First-principles data

r2SCAN meta-GGA run on orthorhombic VCs3O4(110) slab in Pmmn finished: surface energy = 0.25 J/m²
MACE-MPA-0+D3(BJ) (machine-learned potential) run on monoclinic TaNaOCl4 in C2, -0.8% biaxial strain parallel to (100) finished: lowest optical phonon at the zone centre (negative if imaginary) = -48.99 cm⁻¹
r2SCAN meta-GGA run on tetragonal Ru5FeTa2B2 in P4/mbm finished: field gradient Vzz (B) = 0.22 ×10²¹ V/m², field gradient's asymmetry (B) = 0.89, quadrupole coupling size (B) = 0.219 MHz, highest NQR line (B) = 0.123 MHz
r2SCAN meta-GGA run on monoclinic RuAc5S4(010) slab in C2/m finished: adsorption energy of whole N2 in r2SCAN = -1.05 eV
r2SCAN meta-GGA run on rhodium/N-terminated diamond(001) interface finished: interface energy = 3.90 J/m²
r2SCAN with HSE06 band edges run on hexagonal CuCaAs in P63/mmc, Cu_Ca center finished: transition level above valence band (0/-1) = 0.01 eV, transition level below conduction band (0/-1) = 0.51 eV
r2SCAN+rVV10 run on HgInSeCl in P3m1 finished: nearest neighbours (In–Cl) = 2.33 Å, nearest neighbours (In–Se) = 2.61 Å, nearest neighbours (Hg–Cl) = 3.52 Å
HSE06 hybrid DFT run on orthorhombic SnSrO3 in Imma finished: lattice constant a = 5.718 Å, lattice constant b = 8.050 Å, lattice constant c = 5.756 Å, density = 6.375 g/cm³, mean distance to the nearest neighbour = 2.144 Å, shortest distance from O to its first shell of neighbours = 2.054 Å [experimental value: SnSrO3 (perovskite, Pnma): density = 6.434 g/cm³ (from unit-cell volume)]
r2SCAN+rVV10 run on trigonal InScMgBr6 in P312 finished: volume = 31.8 Å³ per atom
r2SCAN+rVV10 run on monoclinic CeCs2Cl8 in C2/m finished: energy above hull = 45 meV/atom, cohesive energy = 3.47 eV/atom, density = 3.02 g/cm³
r2SCAN+rVV10 run on cubic Cs3SbS3 in P213 finished: rms displacement along one axis at 298 K (Cs) = 0.187 Å, rms displacement along one axis at 298 K (Sb) = 0.178 Å, rms displacement along one axis at 298 K (S) = 0.182 Å
r2SCAN + spin-orbit coupling run on tetragonal GaInS2 in I4/mcm (remark: The undoped crystal's own electrons and holes change the coefficient by 10 μV/K or more up to 10²⁰ per cm³ at 300 K, up to 10²⁰ at 600 K and up to 10²⁰ at 900 K, and the second set's often at heavier doping and lower temperature too. Those values, of which some even have their sign reversed, hang on the overlap, and on giving electrons and holes the same relaxation time. r2SCAN can close a real gap. HSE06 gives these bands no gap) finished: undoped conductivity over relaxation time (a, 300 K) = 4.7 ×10¹⁸ per Ω m s, undoped conductivity over relaxation time (a, 600 K) = 6.0 ×10¹⁸ per Ω m s, undoped conductivity over relaxation time (a, 900 K) = 7.7 ×10¹⁸ per Ω m s, undoped conductivity over relaxation time (c, 300 K) = 20 ×10¹⁸ per Ω m s, undoped conductivity over relaxation time (c, 600 K) = 27 ×10¹⁸ per Ω m s, undoped conductivity over relaxation time (c, 900 K) = 37 ×10¹⁸ per Ω m s
r2SCAN meta-GGA run on hexagonal CrBa3N3 in P63/m finished: interband ε2 (3 eV) = 2.6, interband ε2 (5 eV) = 8.0
r2SCAN+U run on Rb2UBr5F in Cm finished: mean Bader charge (Rb) = 0.89 e, mean Bader charge (U) = 2.36 e, mean Bader charge (Br) = -0.68 e, mean Bader charge (F) = -0.72 e
r2SCAN meta-GGA run on tetragonal Ga2VTa2 in P4/mbm finished: interband ε2 (0.5 eV) = 50, interband ε2 (0.75 eV) = 44, interband ε2 (1 eV) = 33, interband ε2 (1.25 eV) = 27, interband ε2 (1.5 eV) = 23, interband ε2 (2 eV) = 19
r2SCAN meta-GGA run on orthorhombic Fe4BaAs4 in Pmm2 finished: net moment = 0.00 μB per atom
DFT-LDA run on BGa2As2Sb in P3m1 finished: volume = 20.8 Å³ per atom
r2SCAN+rVV10 with HSE06 band edges run on monoclinic Nb2SiTe4 in P21/c, Br_Te center, Wyckoff 4e, fractional coordinates (0.12, 0.73, 0.88), defect formation energy minimized over allowed chemical potentials finished: formation energy with Fermi level in mid gap = 1.16 eV
r2SCAN meta-GGA run on tetragonal AlIr4Sr2Ge3 in P-4m2 finished: resistivity times mean free path along worst axis = 31.6 ×10⁻¹⁶ Ω m²
RPA@PBEsol run on tetragonal AlRhNi2 in P4/mmm (remark: doubtful: it includes the strain energy of another functional's geometry) finished: energy of formation = -0.43 eV per atom
r2SCAN meta-GGA run on CuMg3O4 in Cmmm finished: distance to the next valence band of its spin = 0.53 eV
r2SCAN with HSE06 band edges run on MgS in F-43m, interstitial Mg, in the growth that favours it most finished: formation energy with Fermi level in mid gap = 0.26 eV
PET-OMat-S (machine-learned potential) run on tetragonal CoLaGe3 in I4mm finished: volume = 19.0 Å³ per atom [experimental value: volume = 18.67 Å³/atom (diffraction)]
r2SCAN shifted to the HSE06 gap run on Rb2SrCuF6 in I4/mmm finished: refractive index at 589 nm (across c) = 1.44, refractive index at 589 nm (along c) = 1.45